Ni2Y2Sb [P4/mbm] by r2SCAN → reflectance at a wavelength of 450 nm 50 %, reflectance at a wavelength of 550 nm 54 %, reflectance at a wavelength of 633 nm 57 %, reflectance at a wavelength of 650 nm 57 %
InGaN2 [I-42d], +1% biaxial strain in the (001) plane by r2SCAN → volume 13 Å³/atom
amorphous Si75H25 (1.947 g/cm3) by r2SCAN with HSE06's shift (remark: a learned potential made the glass; this method failed a lab check: refractive index) → refractive index n at λ = 633 nm 3.499
Lu4PbBaO8 [Amm2] by HSE06 → volume 15 Å³/atom
CaCuSn3 [Cmmm], (010) surface by r2SCAN → γ_surf 0.8 J/m^2
GeTe0.622Se0.378 [R3m], random alloy by HSE06 → computed E_gap with SO coupling 0.70 eV, computed E_g (direct) 0.89 eV, computed bandgap bowing coefficient b -0.15 eV
AlMg2SbN4 [Pmn21], -1.5% uniaxial deformation along [001] by PET-OMat-S+D3(BJ) (machine-learned potential) → volume 12 Å³/atom
Ru2Sc3Y2 [C2/m] by r2SCAN → average interband ε₂ between 800 and 2500 nm 35
Na3BS3 [C2/c] by r2SCAN → volume 20 Å³/atom; vs lab value: volume = 20.90 Å³/atom (diffraction)
amorphous Hf54Ta46 oxide by r2SCAN+rVV10 (remark: a learned potential made the glass) → mass density ρ_m 8.811 g cm⁻³, modulus of elasticity 128.410 GPa, average cation coordination 6.235, mean bond length ⟨d⟩ 2.057 angstrom, ΔE_form -3.385 eV/atom
InAl7N5AsP2 [Pm], +2% uniaxial strain along [010] by GW (G0W0 from HSE06) → computed band gap 1.2 eV
Fe11MoTb [Imm2] by r2SCAN (remark: 4f levels left out) → computed band gap 0.0 eV
CmSi3N5 [P212121] by r2SCAN → M_tot 0.00 μB per formula unit
InIrTi2 [P4/mmm] by r2SCAN → Néel temperature 277 K, magnetic ordering temperature in the mean-field approximation 363 K, asymptotic Curie temperature 182 K, bandwidth of spin-wave excitations 519 meV
AgKTe [P4/nmm] by BEEF-vdW → lowest optical-branch frequency at the BZ center (negative for an imaginary mode) 22.85 cm^-1
C29H32N4O4 [I-4] by r2SCAN + SOC → magnitude of the valence-band spin splitting 0.00 meV, spin splitting of the conduction band 0.00 meV
HgMg3Te4 [P-43m], -1.5% uniaxial deformation along [001] by r2SCAN+D3(BJ) → total energy per atom referenced to zero strain 0.490 meV atom⁻¹, uniaxial stress (+ tensile, − compressive) -0.318 GPa
BiAu4Y [F-43m] by r2SCAN → yttrium electric field gradient (V_zz) 0.00 ×10²¹ V/m², bismuth electric field gradient (V_zz) 0.00 ×10²¹ V/m²
Na2Co(SeO4)2·2H2O [P-1] by r2SCAN+U → RMS atomic displacement (O, a axis, 298 K) 0.117 angstrom, root mean square displacement (RMSD) of O along the crystallographic b axis at 298 K 0.120 angstrom, O c-axis RMS displacement at 298 K 0.117 angstrom
MgO2H2(0001) (P-3m1)/HfO2(111) (Fm-3m) interface by r2SCAN+rVV10 → separation work 0.410 J/m^2, shortest interatomic distance across the interface 1.91 angstrom, interface dipole potential -0.626 eV
W(110) (Im-3m)/Gd2Sn2O7(110) (Fd-3m) interface by r2SCAN+rVV10 (remark: this method failed a lab check: work of separation) → separation work 1.51 J/m^2
Nb10Ti [C2/m] by r2SCAN → interband part of Im ε(ω) at a photon energy of 0.5 eV 105, interband part of Im ε(ω) at a photon energy of 0.75 eV 29, interband part of Im ε(ω) at a photon energy of 1 eV 18, interband part of Im ε(ω) at a photon energy of 1.25 eV 17, interband part of Im ε(ω) at a photon energy of 1.5 eV 15, interband part of Im ε(ω) at a photon energy of 2 eV 16
RhBa6I3Br2 [C2/m] by r2SCAN+rVV10 → net spin moment 0.0 μB/atom
NbFeSb [F-43m] by r2SCAN (remark: signs depend on the cell's orientation) → piezoelectric stress constant (e14) -2.09 C m⁻²